{"formula": "PtCo", "sg": "#129", "case": "(001) face, 7.2 Å thick", "xc": "PBEsol+DMFT", "linear specific heat coefficient γ [mJ/(mol K²)]": 42.76}
{"formula": "Ir8Mn", "sg": "#139", "xc": "PBEsol+DMFT", "linear specific heat coefficient γ [mJ/(mol K²)]": 33.606}
{"formula": "ZrY4Si", "sg": "#57", "xc": "PET-OMat, harmonic, on a structure that the potential relaxed and DFT didn't", "upper-to-lower edge frequency ratio of the lowest phonon band gap (machine-learning potential, 1 if no gap)": 1, "EZP (ML potential) [meV atom⁻¹]": 24.5, "MLIP vibrational entropy S_vib at 298 K [J/(mol K)]": 236.4}
{"formula": "Ga3Co6Nb2Ta", "sg": "#71", "xc": "PBEsol+DMFT", "linear specific heat coefficient γ [mJ/(mol K²)]": 78.54}
{"formula": "TeSe", "sg": "#87", "xc": "r²SCAN+rVV10", "E_hull [meV atom⁻¹]": 134, "E_coh per atom [eV per atom]": 2.48, "density of states at the Fermi energy [per eV per atom]": 0.39, "Sommerfeld constant without mass enhancement [mJ/(mol K²)]": 1.86, "crystallographic density Dx [g/cm^3]": 5.80, "energy of formation including the spin-orbit interaction [eV per atom]": 0.116}
{"formula": "Sn2ZnAgBa2", "sg": "#187", "xc": "r2SCAN", "E_hull [meV atom⁻¹]": 24, "E_coh per atom [eV per atom]": 3.07, "density of states at the Fermi energy [per eV per atom]": 0.39, "Sommerfeld constant without mass enhancement [mJ/(mol K²)]": 5.52, "crystallographic density Dx [g/cm^3]": 5.84, "energy of formation including the spin-orbit interaction [eV per atom]": -0.588}
{"formula": "Mg2HgS3", "sg": "Fdd2", "xc": "r2SCAN", "vib. entropy (50 K) [J/(mol K)]": 30.0, "vib. entropy (100 K) [J/(mol K)]": 68.4, "vib. entropy (200 K) [J/(mol K)]": 136.8, "vib. entropy (298 K) [J/(mol K)]": 187.8, "vib. entropy (600 K) [J/(mol K)]": 286.2, "vib. entropy (1000 K) [J/(mol K)]": 361.8}
{"formula": "IrPbLi2Br8", "sg": "#10", "xc": "r²SCAN+rVV10", "E_hull [meV atom⁻¹]": 40, "E_coh per atom [eV per atom]": 3.08, "density of states at the Fermi energy [per eV per atom]": 0.42, "Sommerfeld constant without mass enhancement [mJ/(mol K²)]": 11.9, "crystallographic density Dx [g/cm^3]": 5.47, "energy of formation including the spin-orbit interaction [eV per atom]": -0.915}
{"formula": "Y2Co2Ga", "sg": "C2/c", "xc": "r2SCAN", "E_hull [meV atom⁻¹]": 91, "E_coh per atom [eV per atom]": 4.41, "density of states at the Fermi energy [per eV per atom]": 0.71, "Sommerfeld constant without mass enhancement [mJ/(mol K²)]": 8.35, "crystallographic density Dx [g/cm^3]": 6.57}
{"formula": "Bi2Ti6P", "sg": "#189", "xc": "PBEsol+DMFT", "linear specific heat coefficient γ [mJ/(mol K²)]": 30.888}
{"formula": "IrNi3", "sg": "#221", "xc": "r2SCAN", "E_hull [meV atom⁻¹]": 51, "E_coh per atom [eV per atom]": 5.23, "density of states at the Fermi energy [per eV per atom]": 1.36, "Sommerfeld constant without mass enhancement [mJ/(mol K²)]": 12.84, "crystallographic density Dx [g/cm^3]": 13.13, "energy of formation including the spin-orbit interaction [eV per atom]": 0.033}
{"formula": "C15 Co2Ta", "sg": "#227", "xc": "r²SCAN+DMFT at 600 K with a fixed double counting", "magnetic-ion contribution to the states at the poorer edge of the DMFT gap (0 if there is no gap or a wide band sets it) [%]": 0.00, "electronic heat capacity coefficient by DMFT [mJ/(mol K²)]": 16.5}
{"formula": "TiZr2Te6", "sg": "#12", "xc": "r²SCAN+rVV10", "E_hull [meV atom⁻¹]": 12, "E_coh per atom [eV per atom]": 4.51, "density of states at the Fermi energy [per eV per atom]": 0.29, "Sommerfeld constant without mass enhancement [mJ/(mol K²)]": 6.21, "crystallographic density Dx [g/cm^3]": 6.18, "energy of formation including the spin-orbit interaction [eV per atom]": -0.965}
{"formula": "NiTaTe5", "sg": "#63", "xc": "PBEsol+DMFT at 600 K with a fixed double counting", "magnetic-ion contribution to the states at the poorer edge of the DMFT gap (0 if there is no gap or a wide band sets it) [%]": 0.00, "electronic heat capacity coefficient by DMFT [mJ/(mol K²)]": 4.34}
{"formula": "Ni4CaSi6", "sg": "#121", "case": "(001) face, 4.2 Å thick", "xc": "PBEsol+DMFT", "linear specific heat coefficient γ [mJ/(mol K²)]": 16.98}
{"formula": "CdAlPSe", "sg": "R3m", "xc": "r2SCAN", "lowest q = 0 optical phonon frequency ν_opt (minus sign if imaginary) [cm-1]": 65.00, "average linear CTE at room temperature [ppm/K]": 4.716, "α⊥c(300 K) [ppm/K]": 4.573, "linear thermal expansion coefficient parallel to the c axis at room temperature [ppm/K]": 5.004, "heat-capacity-weighted average of the mode Grüneisen parameters at room temperature": 0.627, "constant-pressure heat capacity (Cp) at room temperature [J/(mol K)]": 90.08}
{"formula": "MgGeN2", "sg": "P3m1", "xc": "PBEsol", "S_298.15 [J/(mol K)]": 62.00}
{"formula": "CaMgAl", "sg": "Imma", "xc": "r2SCAN", "E_hull [meV atom⁻¹]": 35, "E_coh per atom [eV per atom]": 2.67, "density of states at the Fermi energy [per eV per atom]": 0.55, "Sommerfeld constant without mass enhancement [mJ/(mol K²)]": 3.87, "crystallographic density Dx [g/cm^3]": 2.08}
{"formula": "Al2Fe3", "sg": "#43", "case": "-2.4% (010) biaxial strain, out-of-plane dimension fixed", "xc": "PBEsol+DMFT", "linear specific heat coefficient γ [mJ/(mol K²)]": 44.510}
{"formula": "RhV", "sg": "#65", "xc": "PET-OMAD-S (machine-learned potential)", "lowest q = 0 optical phonon frequency ν_opt (minus sign if imaginary) [cm-1]": 130.8, "average linear CTE at room temperature [ppm/K]": 8.368, "heat-capacity-weighted average of the mode Grüneisen parameters at room temperature": 2.059, "constant-pressure heat capacity (Cp) at room temperature [J/(mol K)]": 46.98, "S_298.15 [J/(mol K)]": 58.22}
{"formula": "Na5AgGe2S7", "sg": "C2/c", "xc": "r2SCAN", "heat capacity at constant volume (50 K) [J/(mol K)]": 117, "heat capacity at constant volume (100 K) [J/(mol K)]": 228, "heat capacity at constant volume (200 K) [J/(mol K)]": 316, "heat capacity at constant volume (298 K) [J/(mol K)]": 345, "heat capacity at constant volume (600 K) [J/(mol K)]": 366, "heat capacity at constant volume (1000 K) [J/(mol K)]": 372}
{"formula": "cubic Hf3N4", "sg": "#220", "xc": "r2SCAN", "V(300 K) [Å3/atom]": 10.91, "mass density at room temperature [g/cm^3]": 12.86, "static-lattice bulk modulus [GPa]": 217, "modulus of hydrostatic compression at a temperature of 0 K [GPa]": 206, "modulus of hydrostatic compression at a temperature of 300 K [GPa]": 196, "heat capacity Cp at room temperature [J/(mol K)]": 135.1, "experiment": "volume 10.75 Å³/atom (diffraction), density 13.06 g/cm³ (cubic (c-Hf3N4)), bulk modulus 227 GPa (powder, compression measurements)"}
{"formula": "AuAg2Pd3O6", "sg": "#10", "xc": "PBEsol+DMFT", "linear specific heat coefficient γ [mJ/(mol K²)]": 18.73}
{"formula": "Ca2In5Sn5", "sg": "P-1", "xc": "r2SCAN", "E_hull [meV atom⁻¹]": 82, "E_coh per atom [eV per atom]": 2.92, "density of states at the Fermi energy [per eV per atom]": 0.44, "Sommerfeld constant without mass enhancement [mJ/(mol K²)]": 12.4, "crystallographic density Dx [g/cm^3]": 6.27, "energy of formation including the spin-orbit interaction [eV per atom]": -0.217}
{"formula": "RhCa4O6", "sg": "#167", "xc": "r2SCAN", "vib. entropy (50 K) [J/(mol K)]": 9, "vib. entropy (100 K) [J/(mol K)]": 46, "vib. entropy (200 K) [J/(mol K)]": 142, "vib. entropy (298 K) [J/(mol K)]": 223, "vib. entropy (600 K) [J/(mol K)]": 395, "vib. entropy (1000 K) [J/(mol K)]": 530}
{"formula": "Ti4SbPN2", "sg": "#187", "xc": "r2SCAN", "E_hull [meV atom⁻¹]": 137, "E_coh per atom [eV per atom]": 5.62, "density of states at the Fermi energy [per eV per atom]": 0.64, "Sommerfeld constant without mass enhancement [mJ/(mol K²)]": 12.16, "crystallographic density Dx [g/cm^3]": 5.81, "energy of formation including the spin-orbit interaction [eV per atom]": -1.341}
{"formula": "CoSrSi6", "sg": "#123", "xc": "PBEsol+DMFT", "linear specific heat coefficient γ [mJ/(mol K²)]": 6.712}
{"formula": "WV4Ta", "sg": "#216", "xc": "PBEsol+DMFT", "linear specific heat coefficient γ [mJ/(mol K²)]": 4.314}
{"formula": "Hg2K2F7", "sg": "#65", "xc": "r2SCAN", "E_hull [meV atom⁻¹]": 82, "E_coh per atom [eV per atom]": 2.76, "density of states at the Fermi energy [per eV per atom]": 0.54, "Sommerfeld constant without mass enhancement [mJ/(mol K²)]": 14.0, "crystallographic density Dx [g/cm^3]": 5.54, "energy of formation including the spin-orbit interaction [eV per atom]": -1.966}
{"formula": "Rh4ScCa2As3", "sg": "#115", "xc": "r2SCAN", "E_hull [meV atom⁻¹]": 39, "E_coh per atom [eV per atom]": 4.82, "density of states at the Fermi energy [per eV per atom]": 0.44, "Sommerfeld constant without mass enhancement [mJ/(mol K²)]": 10.3, "crystallographic density Dx [g/cm^3]": 6.99}
{"formula": "Ga5Mg3", "sg": "#63", "xc": "r2SCAN", "E_hull [meV atom⁻¹]": 21, "E_coh per atom [eV per atom]": 2.55, "density of states at the Fermi energy [per eV per atom]": 0.22, "Sommerfeld constant without mass enhancement [mJ/(mol K²)]": 4.08, "crystallographic density Dx [g/cm^3]": 4.60}
{"formula": "AlGa3Ni9Mn3", "sg": "#221", "xc": "r2SCAN", "E_hull [meV atom⁻¹]": 30, "E_coh per atom [eV per atom]": 4.35, "density of states at the Fermi energy [per eV per atom]": 0.63, "Sommerfeld constant without mass enhancement [mJ/(mol K²)]": 23.7, "crystallographic density Dx [g/cm^3]": 8.19}